Simulation summary

With HSE06, we obtain for NbSe in Cmcm a computed bandgap of 0.00 eV.
Calculations on MnAl2AsO8 in Cmmm with r2SCAN+U yield a computed bandgap of 0.00 eV.
Calculations on Br6 Li2 Tl1 Y1 in R3 with HSE06 yield a computed bandgap of 4.66 eV.
Calculations on Ag5 As1 Y1 in P4/mmm with HISS yield a computed bandgap of 0.00 eV.
Calculations on Nb2VO5 in Cmc21 with r2SCAN+U yield a computed bandgap of 0.61 eV.
With r2SCAN+U, we obtain for Cu8 Fe4 O21 Sc4 Sn2 in P1 a computed bandgap of 1.14 eV.
With optB88-vdW, we obtain for Mo2 Ru1 V3 in P4/mmm a computed bandgap of 0.00 eV.
With HSE06, we obtain for Fe1 In2 Ni1 Rh4 in P4/mmm a computed bandgap of 0.00 eV.
With SCAN+rVV10, we obtain for Ge2 Ta3 Ti3 in R-3 (superlattice period 2 + 2) a computed bandgap of 0.00 eV.
With HSE06, we obtain for Al1 Na1 Se2 in P-3m1 a computed bandgap of 2.73 eV.
Calculations on Al1 O6 Ru2 in P321 with r2SCAN yield a computed bandgap of 0.00 eV.
Calculations on the Be1 Se3 Te2 Zn4 (100) surface in Imm2 (film thickness 8.1 Å) with HSE06 yield a computed bandgap of 2.62 eV.
With HSE06, we obtain for Ba2Mg2P3 in C2/m a computed bandgap of 0.93 eV.
Calculations on Mo3 Ni2 O8 in P6_3mc with HSE06 yield a computed bandgap of 2.85 eV. In the lab, it shows a band gap of 1.7 eV (polar hexagonal A2Mo3O8 (kamiokite type), single crystal, optical transmittance).
Calculations on Au1 Sb1 Te1 in C2/c with revTPSS yield a computed bandgap of 0.27 eV.
Calculations on lanthanum iron oxide (LaFeO3) in P4/mbm with HISS (remark: doubtful) yield a computed bandgap of 2.40 eV.
Calculations on the (101) surface of AuAgIn4 in P4/mmm (3.8 Å film) with LDA yield a computed bandgap of 0.00 eV.
Calculations on aluminium antimonide (AlSb) in P6_3mc with DD-RSH-CAM with spin-orbit coupling yield a computed bandgap of 1.53 eV. In experiments on AlSb (F-43m), the band gap is 1.65 eV (300 K).
Calculations on wurtzite-stannite Ag2HgSnSe4 with HSE06 yield a computed bandgap of 0.43 eV.
With HSE06, we obtain for Al1 Ba2 Na1 O4 in P2_13 a computed bandgap of 4.68 eV.
Calculations on Cu3 Sb1 Se3 in Pnma (at the r²SCAN equilibrium geometry) with HISS yield a computed bandgap of 1.62 eV. In the lab, it shows an optical gap of 0.95 eV (roughly, from a Tauc plot for an indirect gap, at room temperature, by optical absorption, on a powder).
With HSE06, we obtain for the (110) surface of La2Si2O7 in C2/m (11.4 Å film) a computed bandgap of 5.36 eV.
Calculations on γ-indium(II) selenide in R3m (shear strain of +1.12% between the [1-100] and [11-20] directions) with evGW@r2SCAN yield a computed bandgap of 1.53 eV. Experimentally, unstrained InSe (γ, R3m) has a band gap of 1.25 eV (single crystal, 298 K, PL peak energy, exfoliated multilayer flake about 20 nm thick, photoluminescence).
With HSE06, we obtain for Ba6 Ga4 La2 O15 in Cc a computed bandgap of 5.18 eV.
With evGW0@r2SCAN, we obtain for NaBr3 in P-1 a computed bandgap of 4.68 eV.
With HSE06, we obtain for a random solid solution of B0.933V0.067N in P6_3/mmc a computed bandgap of 2.42 eV.
With HSE06, we obtain for SbO(AsO4) in P212121 a computed bandgap of 4.09 eV.
With HSE06, we obtain for In2 O2 Se2 Zn1 in C2 a computed bandgap of 0.63 eV.
Calculations on dilithium metasilicate (Li2SiO3) in Cmc2_1 with HSE06 yield a computed bandgap of 7.17 eV.
With r2SCAN, we obtain for Ag2 Ba1 Mn1 O6 in P2_1 a computed bandgap of 0.00 eV.
With HSE06, we obtain for Cs2RbTlBi2 in Ibam a computed bandgap of 0.58 eV.
With SOGGA11-X, we obtain for RuAg2O2F4 in C2/m a computed bandgap of 3.73 eV.